r²SCAN run on ScCu2Zn2Ga2 (space group C2/m, no. 12) finished: orbital-resolved DOS at EF for Sc 3d (eV⁻¹ per Sc atom) = 0.66, orbital-resolved DOS at EF for Cu 3d (eV⁻¹ per Cu atom) = 0.069, orbital-resolved DOS at EF for Zn 3d (eV⁻¹ per Zn atom) = 0.010, orbital-resolved DOS at EF for Ga 4s (eV⁻¹ per Ga atom) = 0.023, orbital-resolved DOS at EF for Ga 4p (eV⁻¹ per Ga atom) = 0.33
r2SCAN+rVV10 run on Ga2AsP(112) [P-4m2] [zincblende (110)] deposited on InGaP2(100) [P-4m2] [zincblende (110)], coincidence cell 4 finished: interfacial work of separation = 1.88 J/m2, shortest interfacial contact distance = 2.35 Å, interfacial dipole shift = -0.13 eV
HSE06 run on Na3AlSe3 (space group P2_1/c, no. 14) finished: calculated Eg = 3.5 eV
HSEsol run on Hf3Ru2Ir (space group P4/mmm, no. 123), (110) slab, 9.2 Å thick finished: density of states within about 0.2 eV of the Fermi energy = 0.300 states/eV per atom
r²SCAN run on Y2Mg7 (space group Cmcm) finished: lightness (L*) = 85, redness (a*) = 1, b* coordinate in CIELAB colour space = 4, CIELAB chroma = 4
r²SCAN run on BiNiON (space group P4/nmm, no. 129) (remark: elastically unstable) finished: single-crystal elastic constant C11 = 168 GPa, single-crystal elastic constant C12 = 83.6 GPa, single-crystal elastic constant C13 = 51.6 GPa, single-crystal elastic constant C33 = 161 GPa, single-crystal elastic constant C44 = -18.3 GPa, single-crystal elastic constant C66 = 61.6 GPa
HSE06 run on orthorhombic BiTaO4, single point on the r2SCAN geometry finished: calculated Eg = 4.5 eV [observed: BiTaO4 (P-1): band gap = 2.77 eV (powder, UV-visible diffuse reflectance)]
r²SCAN run on Pu4LaCo3 (space group I4/mcm, no. 140) (remark: doubtful; without LO-TO splitting) finished: top zone-centre optical mode = 155 cm⁻¹
r²SCAN run on Sr2P2O7 (space group C2/m) (remark: elastically unstable) finished: D_calc = 3.58 g/cm³ [observed: Sr2P2O7 (α, Pna21): density = 3.65 g/cm³ (X-ray)]
r2SCAN+rVV10 run on amorphous Ge17Se68Te15 (remark: a learned potential made the glass; this method failed its lab check; its conductivities tend to be low) finished: vibrational thermal conductivity at 100 K in the Allen–Feldman model = 0.116 W/(m K), vibrational thermal conductivity at 150 K in the Allen–Feldman model = 0.121 W/(m K), vibrational thermal conductivity at 200 K in the Allen–Feldman model = 0.124 W/(m K), vibrational thermal conductivity at 250 K in the Allen–Feldman model = 0.125 W/(m K), vibrational thermal conductivity at 400 K in the Allen–Feldman model = 0.126 W/(m K), vibrational thermal conductivity at 500 K in the Allen–Feldman model = 0.127 W/(m K)
HSE06 run on BaP8 (space group P-1, no. 2), (001) slab, P-terminated, with P and BaP beneath, from the bulk band edges finished: VBM depth below vacuum = 5.0 eV
HSE06 + SOC run on SbAs3Se6 (space group P2_1/m, no. 11), p-type conduction finished: highest power factor normalised by the relaxation time at room temperature = 9.8 ×10¹⁰ W/(m K² s), highest power factor normalised by the relaxation time at 600 K = 16 ×10¹⁰ W/(m K² s), highest power factor normalised by the relaxation time at 900 K = 22 ×10¹⁰ W/(m K² s)